formula; space group; system; theory; remark; result; lab value
Sc₄Sb₂AsTe; #10; W_Sc (next to 2 As, 3 Sb and 1 Te), 1 in 16; DFT-LDA; -; D(E) averaged from about 0.4 eV below to about 0.4 eV above EF 0.394 states/eV per atom; -
NbZrN₂; #186; -; DFT-LDA; -; D(E) averaged from about 0.4 eV below to about 0.4 eV above EF 0.374 states/eV per atom; -
CoMoNb; #8; -; HSE06 hybrid DFT; -; D(E) averaged from about 0.4 eV below to about 0.4 eV above EF 0.622 states/eV per atom; -
Ga₄InZn₃Ca₂; #115; neutral Hᵢ, 30-atom cell; MGGAC; -; D(E) averaged from about 0.4 eV below to about 0.4 eV above EF 0.266 states/eV per atom; -
Nb6CN5; R32; -; DFT (PBEsol); -; "D(E) averaged from about 0.4 eV below to about 0.4 eV above EF 0.322 states/eV per atom; Hill shear modulus 202.7 GPa; VRH-averaged elastic modulus E 504.5 GPa; second-order elastic constant C11 557.0 GPa; second-order elastic constant C12 242.7 GPa; second-order elastic constant C13 141.6 GPa"; -
D022 NbPd3; I4/mmm; Pt substituting for Pd (site 1 of 2), 1 in 27; r2SCAN meta-GGA; -; D(E) averaged from about 0.4 eV below to about 0.4 eV above EF 0.477 states/eV per atom; -
Ta2NbSi3C6; P3m1; Ge substituting for C (site 6 of 6), 1 in 24; rev-vdW-DF2; -; D(E) averaged from about 0.4 eV below to about 0.4 eV above EF 0.228 states/eV per atom; -
Ir₅Ta; #12; -; r2SCAN meta-GGA; -; D(E) averaged from about 0.4 eV below to about 0.4 eV above EF 0.789 states/eV per atom; -
Al₈Zr₃Y; #156; neutral Zr_Al (site 1 of 4), 36-atom cell; TM; -; D(E) averaged from about 0.4 eV below to about 0.4 eV above EF 0.491 states/eV per atom; -
Y₄Ge₂SeS; #160; -; r2SCAN meta-GGA; -; D(E) averaged from about 0.4 eV below to about 0.4 eV above EF 0.279 states/eV per atom; -
Pd₆BaSi₄; #187; neutral V_Si (9-fold site), 33-atom cell; r2SCAN meta-GGA; -; D(E) averaged from about 0.4 eV below to about 0.4 eV above EF 0.368 states/eV per atom; -
IrMg₂Si₂; #127; -; DFT-LDA; -; D(E) averaged from about 0.4 eV below to about 0.4 eV above EF 0.179 states/eV per atom; -
Cr₆ZrHfN₈; #69; -; OFR2; not the ground state; "D(E) averaged from about 0.4 eV below to about 0.4 eV above EF 0.252 states/eV per atom; spin polarization near EF 9.58 %; largest on-site spin moment 2.753 Bohr magnetons"; -
CrCo2Ni9; P4/mmm; -; MGGAC; -; "D(E) averaged from about 0.4 eV below to about 0.4 eV above EF 0.984 states/eV per atom; spin polarization near EF -41.16 %; largest on-site spin moment 2.573 Bohr magnetons"; -
La6PtSe3S2; P-1; neutral Pt-on-La antisite (next to 2 Pt, 1 S and 3 Se), 36-atom cell; BEEF-vdW; -; D(E) averaged from about 0.4 eV below to about 0.4 eV above EF 0.634 states/eV per atom; -
AlGa₂Ni₂; #164; -; r2SCAN-L; -; D(E) averaged from about 0.4 eV below to about 0.4 eV above EF 0.276 states/eV per atom; -
Ga₃Al₅P₄As₄; #1; -4.5% uniaxial strain along [100]; HSE06 hybrid DFT; -; D(E) averaged from about 0.4 eV below to about 0.4 eV above EF 0.160 states/eV per atom; -
Hf₃S₂SeTe₃; #157; neutral V_Te, 27-atom cell; rVV10; -; D(E) averaged from about 0.4 eV below to about 0.4 eV above EF 0.442 states/eV per atom; -
BiCu₃Te₄; #42; -; r2SCAN meta-GGA; -; D(E) averaged from about 0.4 eV below to about 0.4 eV above EF 0.524 states/eV per atom; -
Al₈AgNi₆Pt; #65; neutral V_Ni (site 2 of 3), 32-atom cell; DFT (PBEsol); -; D(E) averaged from about 0.4 eV below to about 0.4 eV above EF 0.359 states/eV per atom; -
Ni₈Co₃Fe; #162; Au_Ni (next to 3 Fe and 9 Ni), 1 in 24; MS-PBEl; -; "D(E) averaged from about 0.4 eV below to about 0.4 eV above EF 0.925 states/eV per atom; spin polarization near EF -64.89 %; largest on-site spin moment 2.986 Bohr magnetons"; -
InPd₄Gd; #216; -; HSE06 hybrid DFT; -; "D(E) averaged from about 0.4 eV below to about 0.4 eV above EF 0.371 states/eV per atom; spin polarization near EF 8.91 %; largest on-site spin moment 7.109 Bohr magnetons"; -
NbZr₃C₂N₂; #166; Mo_Nb, 1 in 4; HISS; -; D(E) averaged from about 0.4 eV below to about 0.4 eV above EF 0.251 states/eV per atom; -
L12 Pd₃V; -; Mn_V, 1 in 8; mBEEF; -; "D(E) averaged from about 0.4 eV below to about 0.4 eV above EF 0.876 states/eV per atom; spin polarization near EF 42.61 %; net magnetic moment of the simulation cell (spin only) 15.12 Bohr magnetons; largest on-site spin moment 4.279 Bohr magnetons"; -
ZrSc₈P₆; #148; at 1.5 GPa; DFT (PBEsol); -; D(E) averaged from about 0.4 eV below to about 0.4 eV above EF 0.469 states/eV per atom; -
Fe3Mn2PdNi6; Pmm2; -; r2SCAN meta-GGA; -; "D(E) averaged from about 0.4 eV below to about 0.4 eV above EF 0.677 states/eV per atom; spin polarization near EF -46.13 %; largest on-site spin moment 3.336 Bohr magnetons"; -
Ga₄ScLuS₈; #12; -; DFT-LDA; -; D(E) averaged from about 0.4 eV below to about 0.4 eV above EF 0.305 states/eV per atom; -
Al₃MgBa; #22; -; DFT (PBEsol); -; D(E) averaged from about 0.4 eV below to about 0.4 eV above EF 0.378 states/eV per atom; -
SnSi₃CGe₃; #160; Ga_Sn, 1 in 4; DFT-LDA; -; D(E) averaged from about 0.4 eV below to about 0.4 eV above EF 0.110 states/eV per atom; -
L12 Pt₃Cr; #221; -; r2SCAN+rVV10; -; "D(E) averaged from about 0.4 eV below to about 0.4 eV above EF 1.068 states/eV per atom; spin polarization near EF 50.66 %; largest on-site spin moment 3.149 Bohr magnetons"; ordered moment = 2.88 μB (for Cr, polarized neutron diffraction)
Y₄Sb₃Bi; #69; -; rMS-RPBEl; -; D(E) averaged from about 0.4 eV below to about 0.4 eV above EF 0.135 states/eV per atom; -
Nb₂HfTe₆; #162; -; SCAN; -; D(E) averaged from about 0.4 eV below to about 0.4 eV above EF 0.557 states/eV per atom; -